Simulation summary

Formula	Space group	Case	measured	Functional	Remark	Result
GaN–35% AlN solid solution with 10^18 cm⁻³ Zn doping, grown at 1050 °C (anion share 0.95)	-	-	-	r²SCAN	-	electron chemical potential at 300 K 0.235 eV
wurtzite InP	P63mc	-	InP (P63mc): band gap = 1.42 eV (nanostructure, 300 K, photoluminescence)	HSE06@PBE	-	calculated minimum direct energy gap 1.137 eV
Cs2 Te1	#194	-	Cs2 Te1 (Pnma): band gap = 3.2 eV (p-type)	HSE06@PBE	-	calculated minimum direct energy gap 2.649 eV
C1 Nb1 V1	#156	-	-	PET-OMAD-S (machine-learned potential)	without LO-TO splitting	highest phonon wavenumber at q = 0 (without LO–TO splitting) 645 cm-1
MnGeO3	Pnma	-	-	r²SCAN+U	-	calculated band gap 1.97 eV
Cu1 Sb1 Sn1 Zr1	#129	-	-	PBEsol	-	smallest principal value of the phonon-limited resistivity tensor at 300 K 25.60 μΩ cm; ratio of the resistivity along the least conductive direction to that along the most conductive 4.03; ρ(300 K) for 8 nm × 8 nm wire 78.7 μΩ cm
B1 Cl3 H4 Li4	#186	-	-	r2SCAN	-	net magnetization 0.00 μ_B/atom
O6 Re1 Ta1	#12	-	-	r²SCAN+rVV10	-	volume per atom 14.2 Å³/atom
TaBP	Pnma	-	-	PBE	-	net magnetization 0.00 μ_B/atom
Zr3Ge2	P4/mbm	element: Ge	-	PBEsol, harmonic	-	DFT-PBEsol per-axis ⟨u²⟩^(1/2) of Ge at T = 298 K 0.065 Å
K2Ca3Bi3	P63/mcm	-	-	PBE	-	crystallographic density Dx 4.66 g/cm³; formation energy with respect to competing phases 115 meV/atom; atomisation energy per atom 2.50 eV/atom; DOS at the Fermi level 0.96 per eV per atom
ordered Hf0.5Ti0.5Si2	#22	-	-	r2SCAN	without LO-TO splitting	highest phonon wavenumber at q = 0 (without LO–TO splitting) 403 cm-1
calcite CaCO3	#167	biaxially strained by -0.8% in the (0001) plane	-	PBEsol	-	out-of-plane strain normal to (0001) 1.120 %
Br1 I1 Pd1	#7	-	-	r²SCAN+rVV10	-	volume per atom 28.8 Å³/atom
Ba1 Bi1 Na1	#189	-	-	r²SCAN+rVV10	-	mh* along the heaviest direction 0.87 m_e; VB1–VB2 splitting at the VBM 0.24 eV; smallest vertical gap to the next band up among states near the conduction band edge 0.15 eV; smallest energy separation to the next band among states near the valence band maximum 0.16 eV; max(⟨me*⟩, ⟨mh*⟩) 0.31 m_e; e–h directional contrast 9.8
Bi1 Ni9	#123	double counting: fixed, kelvin: 600	-	PBEsol+DMFT at 600 K with a fixed double counting	-	magnetic-ion contribution to the states at the poorer edge of the DMFT gap (0 if there is no gap or a wide band sets it) 0.0 %